Calculated properties

Task: estimate the DFT-r2SCAN result for Pd5Cu2Ga (Pbam).
Answer: electrons per atom (filled shells, Ga 4p) 2.1 and band centre from the Fermi level (filled shells, Ga 4p) -4.07 eV

Task: estimate the r²SCAN+rVV10 result for MnTiSe4 (#12).
Answer: theoretical band gap 0.00 eV

In the lab, unstrained TaCo3 (Pm-3m) shows a volume of 12.36 Å³/atom (diffraction).
Q: What does PET-MAD-S 1.6 (machine-learned potential) give for L12 TaCo3 (#221) (+2.4% biaxial strain in the (111) plane)?
A: The volume is 12.1 Å³ per atom.

Task: estimate the PBEsol+DMFT at 600 K with no U on the anions result for SrTcO3 (#221) (double counting: following, bands: pbesol, kelvin: 600).
Answer: magnetic ions' share of the states at the poorer edge of the gap by DMFT, taken as 0 if there is no gap or a wide band sets it 0.00 %

Q: What does r²SCAN+D3(BJ)-ATM give for Ba3SrGe2Te8 (Pm) (remark: doubtful: it includes the strain energy of another functional's geometry)?
A: The formation energy is -1.21 eV per atom.

Task: estimate the DFT-HSE06 result for Tl3Ba2USe6 (C2/m).
Answer: theoretical least direct gap 1.91 eV

Q: What does DFT-r2SCAN give for YNi6Ga4 (#187)?
A: The absorption of a small sphere in water (400 to 700 nm) is 21 μm²/μm³ and the absorption of a small sphere in water (700 to 1350 nm) is 4.9 μm²/μm³.

Task: estimate the DFT-PBEsol result for Cu2GeTeSe2 (#36).
Answer: reflectance at 589 nm 37.98 %, refractive index at 589 nm 3.365, extinction coefficient at 589 nm 1.628, refractive index at 193 nm 2.004 and extinction coefficient at 193 nm 2.115

In the lab, RbBr (Fm-3m) shows a formation enthalpy of -389 kJ/mol (298 K).
Task: estimate the DFT-r2SCAN result for B1 RbBr.
Answer: formation energy -1.99 eV per atom

Task: estimate the r²SCAN+rVV10 result for FrEuMnSe3 (#63).
Answer: resistivity times mean free path along worst axis 609 ×10⁻¹⁶ Ω m² and spin polarisation of current 100 %

Task: estimate the DFT-r2SCAN result for BeGeAs2 (I-42d) (at 600 K).
Answer: frequency below which heat is carried in 100 nm grains (50%) 86 cm-1 and frequency below which heat is carried in 100 nm grains (90%) 166 cm-1

Task: estimate the DFT-r2SCAN result for palladium substitution for nickel at the NiSi2(110)/Si(110) interface (1.59×10¹⁴ per cm²) (remark: another sort of site lies lower; an idealized interface; this method failed its lab check).
Answer: segregation energy (from the interior of NiSi2) -0.33 eV and shift of the electron barrier (doped less clean) 0.01 eV

Q: What does r²SCAN+U give for Cu2SnF8 (C2/m)?
A: The nearest neighbours (Cu–F) is 1.85 Å and the nearest neighbours (Sn–F) is 1.97 Å.

Task: estimate the DFT-r2SCAN result for K2Zn3O4 (#15).
Answer: vibrational free energy (50 K) 49 meV/atom, vibrational free energy (100 K) 46 meV/atom, vibrational free energy (200 K) 32 meV/atom, vibrational free energy (298 K) 10 meV/atom, vibrational free energy (600 K) -99 meV/atom and vibrational free energy (1000 K) -302 meV/atom

Task: estimate the DFT-r2SCAN result for Co5IrGa6 (#65).
Answer: net spin moment (with spin-orbit coupling) 0.22 μB per formula unit

In experiments on MnTe (P63/mmc), the refractive index is 3.26 (at 589 nm). In experiments on MnTe (hexagonal, P63/mmc), the electronic permittivity is 11.5 (single crystal, 300 K, unpolarised light, Kramers-Kronig of IR reflectance).
Q: What does DFT-HSE06 give for NaCl-type MnTe?
A: The electronic permittivity is 10.4, the refractive index is 3.22, the birefringence is 0.000, the reflectance below the gap is 0.277 and the electronic polarisability is 8.79 Å³ per formula unit.

Q: What does DFT-PBEsol give for In2Au3As5 (#160) (on the lattice of In2Au3Sb5)?
A: The mean distance to the nearest neighbour is 2.648 Å and the mean distance from the As site to its 4 nearest neighbours is 2.715 Å.

Q: What does DFT-r2SCAN give for Mn5PdPt4 (P4/m)?
A: The density is 13.13 g/cm³, the energy above competing phases is 4 meV/atom, the cohesive energy is 5.02 eV/atom and the states at Fermi level is 0.09 per eV per atom.

Task: estimate the DFT-r2SCAN result for Au8In3 (#12).
Answer: colour CIELAB (L*) 89, colour CIELAB (a*) 0.00, colour CIELAB (b*) 5 and colour CIELAB (C*) 5

Task: estimate the r²SCAN+D4 result for the (0001) face of BiSb (#160) (remark: may be polar).
Answer: surface energy 0.34 J/m²

Q: What does r²SCAN+DMFT at 600 K with no U on the anions give for YSnRuO6 (#33) (double counting: following, bands: r2scan, kelvin: 600, wavelength: 633) (remark: as a metal, which may be false)?
A: The gap of the paramagnet in DMFT's optics is 0.0 eV, the reflectance at 633 nm by DMFT is 23 %, the absorption coefficient at 633 nm by DMFT is 7.8 per μm, the weight of the conductivity under 0.5 eV by DMFT, as a share of the bands' is 11 %, the solar absorptance of a metal's flat surface by DMFT is 78 % and the daylight transmittance of a metal's 10 nm film by DMFT is 63 %.

Q: What does DFT-r2SCAN give for PrZnSbO (#129)?
A: The hole mass (in the ab plane) is 0.25 m_e and the hole mass (along c) is 2.1 m_e.

Task: estimate the DFT-r2SCAN result for La3Mg2Co (#65).
Answer: field gradient Vzz (Mg) 0.97 ×10²¹ V/m², field gradient's asymmetry (Mg) 0.78, quadrupole coupling size (Mg) 4.68 MHz, highest NQR line (Mg) 1.28 MHz, field gradient Vzz (Co) 4.06 ×10²¹ V/m² and field gradient's asymmetry (Co) 0.02

Task: estimate the DFT-r2SCAN result for Hg in hcp Co at 500 K.
Answer: free energy of segregation to grain boundaries -0.478 eV, segregation energy at the deepest site -0.600 eV and volume added per dissolved atom 9.939 Å³